DFT results

PbAs2O6 in P-31m, Cl on O's site by r²SCAN with HSE06 band edges (remark: further charges may be stable) → transition level above valence band (+1/-1) 2.67 eV, transition level below conduction band (+1/-1) 1.19 eV
trigonal Fe$_{2}$Co$_{3}$Ge (iron cobalt germanide) in P$\bar{3}$m1, temp. 600 K by DFT (r2SCAN) → median free path (heat carriers) 11 nm, median speed (heat carriers) 2.7 km/s, median lifetime (heat carriers) 4.6 ps
trigonal Na$_{4}$AlNH$_{4}$ in P3m1 by r²SCAN+rVV10 → energy above competing phases 30 meV/atom
tetragonal Mg$_{2}$CoH$_{5}$ (magnesium cobalt hydride) in P4/nmm by HSE06 + spin-orbit coupling → undoped Seebeck coefficient (a, 900 K) -296 μV/K, undoped Seebeck coefficient (c, 900 K) -419 μV/K
tetragonal LaAgBiO (lanthanum silver bismuth oxide) in P4/nmm by DFT (r2SCAN) → permittivity at 633 nm (ε1) 5.6, permittivity at 633 nm (ε2) 1.6
orthorhombic KNa$_{2}$AuO$_{2}$ (potassium sodium gold oxide) in Pnnm, electron carriers by HSE06 + spin-orbit coupling → Seebeck coefficient at 600 K (doping 1e+18 per cm³) -719 μV/K, Seebeck coefficient at 600 K (doping 1e+19 per cm³) -520 μV/K, Seebeck coefficient at 600 K (doping 1e+20 per cm³) -324 μV/K, Seebeck coefficient at 600 K (doping 1e+21 per cm³) -139 μV/K
orthorhombic SrLaPd$_{2}$In$_{4}$ intermetallic in Amm2 by DFT (r2SCAN) → interband ε2 (0.5 eV) 65, interband ε2 (0.75 eV) 39, interband ε2 (1 eV) 27, interband ε2 (1.25 eV) 26, interband ε2 (1.5 eV) 21, interband ε2 (2 eV) 20
BiNiO3 in R3 by hybrid DFT (HSE06) → sizes of the largest moments within atomic spheres (Ni) 1.70 μB; vs measured: BiNiO3 (P-1): ordered moment 1.76 μB (for Ni, 5 K, neutron powder diffraction)
monoclinic Cu$_{2}$CdGeTeSe$_{3}$ in Cm, N$_\text{Te}$ by r²SCAN+rVV10 with HSE06 band edges → transition level above valence band (0/-1) 0.04 eV, transition level below conduction band (0/-1) 0.76 eV
triclinic CuC$_{2}$NH$_{2}$Br (1$\bar{1}$0) surface in P$\bar{1}$, top layer H, then H, from the bulk band edges by hybrid DFT (HSE06) → surface ionization energy 5.5 eV
orthorhombic CaAg$_{2}$SnSe$_{4}$ (calcium silver tin selenide) in Imma by DFT (r2SCAN) → mean interband ε2 from 800 to 2500 nm 6.3
PtCuIn4 in P4/mmm by DFT (r2SCAN) → mean Bader basin volume (Pt) 25.4 Å³, mean Bader basin volume (Cu) 17.2 Å³, mean Bader basin volume (In) 21.4 Å³
C20H20CdN2O8 in P-1 by r²SCAN+rVV10 → elastic constant (C44) 17.3 GPa, elastic constant (C55) 10.1 GPa, elastic constant (C66) 8.0 GPa, elastic constant (C14) 0.6 GPa, elastic constant (C15) -0.1 GPa, elastic constant (C16) -0.1 GPa
trigonal Ni$_{2}$Cu$_{7}$Sn$_{3}$ intermetallic in P3m1 by DFT (LDA) → density of states within about 0.4 eV of the Fermi level 0.317 states/eV per atom
tetragonal Sr$_{4}$Mn$_{3}$O$_{8}$Cl$_{2}$ in I4/mmm, temp. 600 K by r²SCAN+U+rVV10 → median speed (heat carriers along the best direction) 2.7 km/s, median lifetime (heat carriers along the best direction) 2.3 ps
ZnWN2 in P63mc by DFT (r2SCAN) → percent change of axes for 1 percent of volume (a) 0.36, percent change of axes for 1 percent of volume (c) 0.27
rhombohedral BaCo$_{2}$(AsO$_{4}$)$_{2}$ in R$\bar{3}$ by r²SCAN+U → volume 13 Å³/atom; vs measured: volume 13.08 Å³/atom (293 K, diffraction)
triclinic C$_{16}$H$_{15}$NO$_{2}$S in P$\bar{1}$ by r²SCAN + spin-orbit coupling → valence spin splitting 0.00 meV, valence spin splitting coefficient α 0.00 eV Å, conduction spin splitting 0.00 meV, conduction spin splitting coefficient α 0.00 eV Å
hexagonal ZrV$_{3}$S$_{6}$ (zirconium vanadium sulfide) in P6$_{3}$22 by DFT (r2SCAN) → resistivity times mean free path along worst axis 168 ×10⁻¹⁶ Ω m², spin polarisation of current 100 %
Ag4AuSb in Pm by DFT (r2SCAN) → volume 19 Å³/atom
orthorhombic MnSbS$_{2}$Cl in Pnma by r²SCAN+rVV10 → electrons per atom (filled shells, Mn 3d) 5.3, band centre from the valence band top (filled shells, Mn 3d) -2.60 eV, electrons per atom (filled shells, Sb 5s) 1.9, band centre from the valence band top (filled shells, Sb 5s) -8.27 eV, electrons per atom (filled shells, Sb 5p) 2.3, electrons per atom (filled shells, S 3p) 4.7
monoclinic ordered Mg$_{0.25}$Zn$_{0.75}$Se$_{0.25}$S$_{0.25}$Te$_{0.5}$ in Cm by GW (G₀W₀@r²SCAN) → calculated smallest direct gap 2.610 eV
monoclinic YP$_{5}$ (yttrium phosphide) in P2$_{1}$/m by r²SCAN + spin-orbit coupling (remark: The undoped crystal's own electrons and holes change the coefficient by 10 μV/K or more up to 10¹⁹ per cm³ at 600 K and up to 10²⁰ at 900 K, and the second set's often at heavier doping and lower temperature too. Those values, of which some even have their sign reversed, hang on the gap, and on giving electrons and holes the same relaxation time. r2SCAN usually makes a gap too narrow. HSE06 gives these bands a gap of 0.70 eV) → undoped Seebeck coefficient (best conducting, 600 K) -124 μV/K, undoped Seebeck coefficient (best conducting, 900 K) -120 μV/K, undoped Seebeck coefficient (second, 300 K) -374 μV/K, undoped Seebeck coefficient (second, 600 K) -255 μV/K, undoped Seebeck coefficient (second, 900 K) -213 μV/K
CsNp(SO4)2 in P21/c by r²SCAN+U → electrons per atom (filled shells, Cs 5p) 6.0, band centre from the valence band top (filled shells, Cs 5p) -7.47 eV, electrons per atom (filled shells, Np 6d) 1.1, band centre from the valence band top (filled shells, Np 6d) -6.16 eV, electrons per atom (filled shells, Np 5f) 4.2, band centre from the valence band top (filled shells, Np 5f) -0.13 eV
orthorhombic K$_{2}$CdGeSe$_{3}$S in Cmc2$_{1}$ by DFT (r2SCAN) → energy relative to the Cm order -0.480 meV/atom
PaAl3 in P63/mmc by DFT (PBEsol) → net moment 0.0 μB/atom
Sc4Sb2N in I4/mmm by DFT (r2SCAN) → shear modulus 47.4 GPa, Young's modulus 121 GPa, Poisson ratio 0.28, density 5.16 g/cm³, hydrostatic bulk modulus 92.0 GPa, universal anisotropy index 0.84
trigonal KZnCrCl$_{6}$ (potassium zinc chromium chloride) in P$\bar{3}$1c by hybrid DFT (HSE06) → calculated band gap 4.2 eV
orthorhombic BaLaCuTe$_{2}$Se in Cmcm by r²SCAN + spin-orbit coupling (remark: The undoped crystal's own electrons and holes change the coefficient by 10 μV/K or more up to 10¹⁸ per cm³ at 900 K, and the second set's often at heavier doping and lower temperature too. Those values hang on the gap, and on giving electrons and holes the same relaxation time. r2SCAN usually makes a gap too narrow. HSE06 gives these bands a gap of 1.22 eV) → undoped Seebeck coefficient (600 K) -191 μV/K, undoped Seebeck coefficient (900 K) -188 μV/K
rhombohedral BiFeO$_{3}$ (bismuth iron oxide) in R$\bar{3}$c by DFT (r2SCAN) → volume 12 Å³/atom; vs measured: BiFeO3 (R3c): volume 12.40 Å³/atom (10 K, diffraction)
monoclinic MnScO$_{3}$ (manganese scandium oxide) in Cc by hybrid DFT (HSE06) → calculated least direct gap 2.52 eV
cubic Ca$_{4}$SiP$_{4}$ in P$\bar{4}$3n by r²SCAN shifted to the HSE06 gap → direct absorption at 589 nm 0.43 per μm, efficiency of an ideal solar cell 0.5 μm thick by direct absorption 17.6 %